formula; space group; system; theory; remark; result; measured
KNbB2O6; Cm, No. 8; -; optB86b-vdW; -; volume 14 Å³/atom; -
LiMn3Cr2O8; Cm, No. 8; -; r2SCAN+U; the magnetic order is undecided; net moment 0.6 μB/atom; -
2H-LiNbS2; -; at 3 GPa; PBEsol; -; volume 15 Å³/atom; LiNbS2 (P63/mmc) at ambient pressure: volume 15.49 Å³/atom (diffraction)
Mn4GaAlB4; Cmmm; -; MACE-MPA-0 (machine-learned potential); -; "shear modulus (Hill average) 127.9 GPa; Young's modulus (Hill average) 319.1 GPa"; -
LiMg3Mn2H12; P-4m2, No. 115; -; r2SCAN; -; "density 2.43 g/cm³; cohesive energy 2.47 eV/atom; states at Fermi level 0.142 per eV per atom"; -
Fe3Cr7O16; P1, No. 1; -; r2SCAN+U; -; "density 5.07 g/cm³; energy above competing phases 27 meV/atom"; -
ZrPd2Zn; Pmmn; -; r2SCAN; -; net moment 0.0 μB/atom; -
Hg–O in Ga30In6N36; -; -; VASP (PBE+U); -; "barrier to hole capture 0.00633 eV; luminescence energy 1.98 eV; radiative electron capture coefficient 1.63 10⁻¹³ cm³/s"; -
3R-MoS2; -; two-dimensional crystal, 3-layer slab; PET-OMat-S+D3(BJ) (machine-learned potential); -; cleavage energy 0.5 J/m2; -
RaPbBr4; P4/mmm, No. 123; -; HSE06; -; theoretical band gap 3.5 eV; -
WVN2; P-6m2, No. 187; -; PBEsol; -; "lowest optical phonon at the zone centre (negative if imaginary) 212.7 cm⁻¹; resistivity from phonons at 300 K (in the basal plane) 14.37 μΩ cm; resistivity from phonons at 300 K (along c) 10.98 μΩ cm; electron-phonon coupling constant λ 0.403; electrons' mean free path at 300 K 6.882 nm"; -
ScTiRhPd; F-43m, No. 216; -; r2SCAN; -; "density 7.75 g/cm³; cohesive energy 5.32 eV/atom; states at Fermi level 1.027 per eV per atom"; -
BaAg4Sb2; Cmmm, No. 65; -; PBEsol; -; theoretical band gap 0.0 eV; -
Si, doped with 10^19.82 cm⁻³ B, grown at 1200 °C; -; -; HSE (25% exact exchange in Si, 33% in Ge) defect energies with mass action; -; "log10 of the holes per cm³ 19.82; supersaturation 0.0735 eV"; -
Al3GaAs4; P-43m; +4.5% biaxial strain in the (111) plane; PBE; doubtful; mean electron mass 0.06 m_e; -
K3ZnH5; I4/mcm, No. 140; -; r2SCAN+rVV10; -; "density 2.07 g/cm³; energy above competing phases -2 meV/atom; cohesive energy 2.12 eV/atom"; -
TlCdF3 fluoroperovskite; Pm-3m, No. 221; -; HSE06; -; theoretical band gap 5.5 eV; -
KCuVO4; I-4, No. 82; -; r2SCAN; -; net moment 0.0 μB/atom; -
Al2ClF5; I4/mmm, No. 139; -; vdW-DF-cx; doubtful; hole mass (harmonic mean over directions) 1.716 m_e; -
GaAlN2; R3m, No. 160; -1% axial strain in the [1-100] direction; HSE06@PBE; -; theoretical band gap 4.0 eV; -
Bi2Sn2Te5; P-3m1, No. 164; -; optB86b-vdW; -; net moment 0.0 μB/atom; -
InGa2Sb3; I-4m2, No. 119; -; PBE+D3(BJ); -; volume 31 Å³/atom; -
CePtP; P63/mmc; -; r2SCAN; -; "largest atomic moment 0.95 μB; magnetisation 0.19 T; size of the spin polarisation at Fermi level 68 %; lead of parallel spins over the best other order 1 meV per magnetic atom"; -
TlSe-type InGaSe2; I4/mcm, No. 140; -; PBE; -; "density 5.30 g/cm³; energy above competing phases 61 meV/atom; cohesive energy 3.04 eV/atom; states at Fermi level 0.03 per eV per atom"; -
AgBP2S6; C2, No. 5; -; rVV10; -; "lattice constant a 5.602 Å; lattice constant b 11.83 Å; lattice constant c 6.524 Å; density 2.932 g/cm³; mean distance to the nearest neighbour 2.059 Å; β of the conventional cell 102.4 °"; -
SrCaHf2O6; Cmmm, No. 65; -; r2SCAN+D3(BJ)-ATM; -; mean electron mass 0.53 m_e; -
RbTaOCl4; Pmn2_1, No. 31; -; r2SCAN+rVV10; -; volume 24 Å³/atom; -
Cs2Lu2Sn3O10; C2/m, No. 12; -; r2SCAN; -; volume 19 Å³/atom; -
CaBe2F6; C2; -; HSE06; -; "theoretical least direct gap 9.84 eV; density 2.41 g/cm³; energy above competing phases 45 meV/atom"; -
cubic Laves phase ThRu2; -; spin polarisation off; r2SCAN+rVV10; -; "density 13.11 g/cm³; cohesive energy 6.88 eV/atom; states at Fermi level 1.313 per eV per atom"; -
tetragonal BiOI; P4/nmm; -; vdW-DF-cx; -; "density 8.04 g/cm³; energy above competing phases -64 meV/atom"; density 7.922 g/cm³
Ba2SeO; P4/mmm, No. 123; -; PBE; doubtful: the cell and its end members may not have kept one structure; energy of mixing from BaO and BaSe in the Fm-3m structure 299.2 meV/atom; -